Calculated properties

Q: What does r²SCAN+rVV10 give for C15H14CuIN6O2 [P-1]?
A: The cell volume per atom is 10.5 Å³/atom.

Q: What does r²SCAN+U give for Cu2FeSbO6 [Ibca]?
A: The enthalpy of formation is -1.31 eV atom⁻¹.

Task: estimate the DFT-PBEsol result for BaAg2TiF8 [P2/m] (-0.75% (100) biaxial strain).
Answer: wavenumber of the lowest-lying optical phonon at the Brillouin zone centre (negative if imaginary) 38.84 cm^-1, one-third of the trace of the high-frequency dielectric tensor 3.039 and directionally averaged long-wavelength refractive index 1.743

Task: estimate the DFT-PBEsol result for TiMnRu2Si2 [P-3m1].
Answer: modulus of elasticity in shear 119 GPa and Young's modulus of elasticity 309 GPa

Task: estimate the r²SCAN shifted to the HSE06 gap result for PdP2O6 [C2/c].
Answer: direct absorption onset at α = 1 μm⁻¹ 3.99 eV, calculated blueshift of the absorption onset from the bandgap 0.09 eV, direct absorption onset at α = 10 μm⁻¹ 5.79 eV, α_direct at λ = 589 nm 0.00 per μm and theoretical maximum power conversion efficiency of a 0.5 μm thick solar cell from direct absorption 0.0 %

Q: What does DFT-PBEsol give for ZrZnAg [P4/nmm]?
A: The cell volume per atom is 17.6 Å³/atom.

Q: What does r²SCAN shifted to the HSE06 gap give for RbAgSO4 [P31c]?
A: The direct absorption onset at α = 1 μm⁻¹ is 5.41 eV, the calculated blueshift of the absorption onset from the bandgap is 0.86 eV, the direct absorption onset at α = 10 μm⁻¹ is 6.49 eV, the α_direct at λ = 589 nm is 0.00 per μm and the theoretical maximum power conversion efficiency of a 0.5 μm thick solar cell from direct absorption is 0.0 %.

Task: estimate the DFT-r2SCAN result for La4AgSiN [Cmcm].
Answer: main component V_zz of the EFG tensor at Ag 21.5 ×10²¹ V/m², EFG asymmetry parameter η at the Ag site 0.04, main component V_zz of the EFG tensor at Si -1.33 ×10²¹ V/m², EFG asymmetry parameter η at the Si site 0.21, main component V_zz of the EFG tensor at N 2.43 ×10²¹ V/m² and EFG asymmetry parameter η at the N site 0.02

Q: What does vdW-DF-cx give for RhSn2 [I4/mcm]?
A: The cell volume per atom is 19.5 Å³/atom.
In the lab, it shows a volume of 19.25 Å³/atom (diffraction).

Q: What does DFT-r2SCAN give for Ce6ZnSi2S14 [P3]?
A: The Ce 5d orbital occupancy per atom is 1.7, the Ce 4f orbital occupancy per atom is 1.2, the DOS-weighted average of E − E_VBM over occupied Ce 4f states is -0.29 eV, the Zn 3d orbital occupancy per atom is 10, the DOS-weighted average of E − E_VBM over occupied Zn 3d states is -7.31 eV and the Si 3p orbital occupancy per atom is 2.1.

Task: estimate the r²SCAN+D3(BJ) result for CaMgAsCl [R-3m].
Answer: theoretical density 2.997 g/cm^3, avg. NN distance r_NN 2.691 Å, unit-cell parameter a 4.292 Å, c 36.41 Å and mean bond length between the Mg site and its 4 nearest neighbours 2.638 Å

Task: estimate the SOGGA result for Li2RbPS4 [I-42m].
Answer: average electron effective mass 0.58 mₑ

Task: estimate the r²SCAN+U+rVV10 shifted to the HSE06 gap result for TlMnBr3 [Pnma].
Answer: RI at 589 nm (along a) 2.21, n_b(589 nm) 2.20 and n_c(589 nm) 2.20

Q: What does DFT-r2SCAN give for Ti3Nb2Ge3 [P63/mcm]?
A: The worst-axis ρ_0λ is 28.5 ×10⁻¹⁶ Ω m².

Task: estimate the DFT-HSE06 result for substitutional Y on the Si site in a-O66.67Si33.33 (remark: this method missed its lab check; a learned potential made the glass; HSE06 spreads holes too much in silica).
Answer: σ[ε_vert(0→-1) − E_VBM] over sites 0.34 eV and σ[ε_vert(-1→0) − E_VBM] over sites 0.28 eV

Q: What does r²SCAN + spin-orbit coupling give for electrons in the conduction band of Rb2ThF6 [P-62m]?
A: The (S²σ/τ)_max at T = 300 K is 3.4 ×10¹⁰ W/(m K² s), the (S²σ/τ)_max at T = 600 K is 4.2 ×10¹⁰ W/(m K² s) and the (S²σ/τ)_max at T = 900 K is 4.4 ×10¹⁰ W/(m K² s).

Task: estimate the r²SCAN+U result for TlMn(PO4)2 [R-3].
Answer: enthalpy of formation -2.00 eV atom⁻¹

Task: estimate the TASK result for a (010) surface slab of ordered InP0.8Sb0.2 (≈11-Å-thick layer, film plane {110} in the underlying cubic frame, outermost P exchanged for As).
Answer: calculated E_g^dir 1.442 eV

Task: estimate the DFT-r2SCAN result for TaFe2B2 [I4/mmm] (remark: metallic, and in good metals electrons carry most of the heat).
Answer: ratio of bulk modulus to shear modulus 1.58, compressional wave velocity 6.54 km/s, shear sound velocity 3.83 km/s, mean sound speed 4.25 km/s, characteristic Debye temperature Θ 587 K and minimal lattice thermal conductivity (k_min) 1.7 W/mK

Q: What does HSEsol give for Bi6O8S [R-3]?
A: The cell volume per atom is 18.1 Å³/atom.

Q: What does DFT-r2SCAN give for Ti2PdZn3 [Fmmm]?
A: The Ti 3d orbital occupancy per atom is 3.1, the band center ε_3d − E_F of occupied Ti states is -1.70 eV, the Pd 4d orbital occupancy per atom is 9.4, the band center ε_4d − E_F of occupied Pd states is -3.71 eV, the Zn 3d orbital occupancy per atom is 9.9 and the band center ε_3d − E_F of occupied Zn states is -7.55 eV.

Q: What does r²SCAN+rVV10 with HSE06 band edges give for Fd-3m La2Zr2O7(110) on Fd-3m Si(110)?
A: The band offset VBM(La2Zr2O7) − VBM(Si) is -3.10 eV and the band offset CBM(La2Zr2O7) − CBM(Si) is 1.33 eV.

Task: estimate the r²SCAN+U result for Zn2MnSbO6 [P21/m].
Answer: Zn 3d orbital occupancy per atom 9.9, DOS-weighted average of E − E_VBM over occupied Zn 3d states -5.30 eV, Mn 3d orbital occupancy per atom 4.9, DOS-weighted average of E − E_VBM over occupied Mn 3d states -3.72 eV, Sb 5s orbital occupancy per atom 0.7 and DOS-weighted average of E − E_VBM over occupied Sb 5s states -9.13 eV

Q: What does DFT-r2SCAN give for PtCu2Al6 [Immm]?
A: The stiffness matrix element C11 is 191 GPa, the stiffness matrix element C12 is 86.3 GPa, the stiffness matrix element C13 is 67.5 GPa, the stiffness matrix element C22 is 181 GPa, the stiffness matrix element C23 is 86.4 GPa and the stiffness matrix element C33 is 195 GPa.

Q: What does DFT-r2SCAN give for UPu4O10 [I4/m]?
A: The calculated band gap of the insulating spin channel is 3.65 eV.

Task: estimate the r²SCAN+rVV10 result for GdDyBr6 [C2].
Answer: m_h* (⊥ ab plane) 0.68 mₑ, m_h* (∥ a) 3.2 mₑ and effective mass of holes in the b direction 4.5 mₑ

Q: What does DFT-r2SCAN give for VPd9Au2 [P4/mmm] (remark: metallic, and in good metals electrons carry most of the heat)?
A: The ratio of bulk modulus to shear modulus is 3.45, the compressional wave velocity is 4.38 km/s, the shear sound velocity is 2.00 km/s, the mean sound speed is 2.26 km/s, the characteristic Debye temperature Θ is 271 K and the minimal lattice thermal conductivity (k_min) is 0.76 W/mK.

Task: estimate the MACE-MPA-0 (machine-learned potential) result for YSeS [Cm].
Answer: cell volume per atom 25.3 Å³/atom

Task: estimate the HSE06+D3 result for ErAgS2 [I41md] (remark: 4f levels left out).
Answer: calculated minimum direct band gap 3.35 eV

Task: estimate the SevenNet-l3i5 (machine-learned potential) result for In2Ga2PSb3 [Cm] (at 1.5 GPa).
Answer: wavenumber of the lowest-lying optical phonon at the Brillouin zone centre (negative if imaginary) 38.93 cm^-1

Q: What does DFT-r2SCAN give for Ca2CuGe3 [Pmm2]?
A: The Cu 3d orbital occupancy per atom is 9.8, the band center ε_3d − E_F of occupied Cu states is -3.48 eV, the Ge 4s orbital occupancy per atom is 1.5, the band center ε_4s − E_F of occupied Ge states is -8.99 eV, the Ge 4p orbital occupancy per atom is 3.4 and the band center ε_4p − E_F of occupied Ge states is -2.97 eV.

Q: What does DFT-HSE06 give for ScGaNb2O8 [P-1] (+3% (010) biaxial strain)?
A: The calculated E_g^dir is 4.583 eV.